Formula	Space group	System	Functional	Result	measured
rhombohedral Ca<sub>2</sub>AsI	R-3m	-	HSEsol	volume 30.1 Å³/atom	volume 31.10 Å³/atom (diffraction)
hexagonal RhRu<sub>5</sub>	P-6m2	-	optB88-vdW	theoretical band gap 0.00 eV	-
tetragonal ReMoO<sub>4</sub>F<sub>2</sub>	P4/mmm	-	r2SCAN+rVV10	least plasma energy over polarisations 1.22 eV; share of sunlight that a flat surface absorbs 36 %; plasmonic quality −ε1/ε2 at 633 nm 8.53; reflectance at 633 nm 63 %; transmittance of daylight through a film 10 nm thick 92 %; contrast of the reflectance between polarisations at 633 nm 94 points	-
orthorhombic Na<sub>5</sub>In<sub>3</sub>O<sub>4</sub>	Cmmm	-	MACE-MPA-0 (machine-learned potential)	lowest optical phonon at the zone centre (negative if imaginary) -94.45 cm⁻¹	-
trigonal AlCuTi	P3m1	with the lattice vectors of NiCuAl	r²SCAN	density of states within about 0.2 eV of the Fermi level 0.461 states/eV per atom; mean Fermi velocity 2.636 10⁵ m/s	-
tetragonal AlEuNdO<sub>4</sub>	I4mm	-	a learned potential, quasi-harmonic to first order, on a structure that the potential relaxed and DFT didn't	mean linear thermal expansion at 300 K by a learned potential 10.1 10⁻⁶/K; mean linear thermal expansion from 300 to 1000 K by a learned potential 11.5 10⁻⁶/K; mean Grüneisen parameter at 300 K by a learned potential 1.88; thermal pressure coefficient at 300 K by a learned potential 5.06 MPa/K; thermal expansion along a at 300 K by a learned potential 8.9 10⁻⁶/K; thermal expansion along b at 300 K by a learned potential 8.9 10⁻⁶/K	-
cubic AlRu	Pm-3m	with the lattice vectors of CoAl	GGA-PBEsol	mean distance to the nearest neighbour 2.444 Å; mean distance from the Ru site to its 8 nearest neighbours 2.444 Å	-
trigonal MgLaNaH<sub>6</sub>	P3	-	r2SCAN+rVV10	volume 10.9 Å³/atom	-
tetragonal SnHg<sub>2</sub>Se<sub>4</sub>	I-4	-	r2SCAN with spin-orbit coupling	spin splitting at the conduction edge in r2SCAN 0.000 meV; spin splitting at the valence edge in r2SCAN 0.000 meV; split-off energy of the valence edge in r2SCAN 0.294 eV; Rashba coefficient of the conduction edge in r2SCAN 0.01 eV Å; Rashba coefficient of the valence edge in r2SCAN 0.09 eV Å	-
hexagonal AlF<sub>3</sub>	P6/mmm	-	r²SCAN	density 2.78 g/cm³; energy above competing phases 10 meV/atom; cohesive energy 5.42 eV/atom	AlF3 (R-3c): cohesive energy 5.35 eV per atom (heats of formation); AlF3 (trigonal, R-3c): density 3.1 g/cm³
hemimorphite (Zn<sub>4</sub>Si<sub>2</sub>O<sub>7</sub>(OH)<sub>2</sub>·H<sub>2</sub>O)	-	-	r²SCAN	electronic permittivity by r2SCAN 2.68	-
tetragonal PtNiMg<sub>2</sub>	I4/mmm	-	r²SCAN	magnetic moment 0.00 μB/atom	-
C15 Laves phase BaPd2	Fd-3m	-	r²SCAN	phonon-limited resistivity at 300 K along the best direction in r2SCAN 37.21 μΩ cm	-
rock-salt ScSb	Fm-3m	at 1.5 GPa	PET-OMAD-S (machine-learned potential)	bulk modulus 77 GPa	ScSb (Fm-3m): bulk modulus 58 GPa (powder, synchrotron X-ray diffraction under pressure)
rhombohedral PdCu<sub>3</sub>KO<sub>6</sub>	R-3m	double counting: following, kelvin: 600	PBEsol+DMFT at 600 K	magnetic ions' share of the states at the poorer edge of the gap by DMFT, taken as 0 if there is no gap or a wide band sets it 0.0 %	-
monoclinic Gd<sub>2</sub>Rb<sub>8</sub>O<sub>7</sub>	P2<sub>1</sub>/c	-	r²SCAN	theoretical least direct gap 2.16 eV	-
trigonal Ga<sub>3</sub>Ag<sub>2</sub>	P-3m1	-	GGA-PBEsol	density of states within about 0.2 eV of the Fermi level 0.386 states/eV per atom; elastic constant C11 85.27 GPa; elastic constant C12 80.38 GPa; elastic constant C13 65.18 GPa; elastic constant C33 95.98 GPa; elastic constant C44 -1.33 GPa	-
RbNa2AuO2	Pnnm	-	r²SCAN	volume 18.8 Å³/atom	volume 18.90 Å³/atom (diffraction)
InAs	-	(110) thin film, ~9 Å thick, outermost As replaced by Sb	r2SCAN+D4	electron affinity 3.74 eV	-
ThCo4B	P6/mmm	double counting: fixed, kelvin: 600	PBEsol+DMFT at 600 K with a fixed double counting	magnetic ions' share of the states at the poorer edge of the gap by DMFT, taken as 0 if there is no gap or a wide band sets it 0.0 %	-
rhombohedral Sn<sub>3</sub>PS<sub>4</sub>Cl<sub>3</sub>	R3	-	HSE06+D3	formation energy -0.63 eV/atom	-
trigonal GaSrSiH	P3m1	-	GGA-PBE	theoretical smallest direct gap 1.044 eV	-
Na2LiPt3	R-3m	-	GGA-PBE	volume 17.8 Å³/atom	-
rhombohedral AgCsF<sub>2</sub>	R-3m	-	r²SCAN	volume 29.7 Å³/atom	-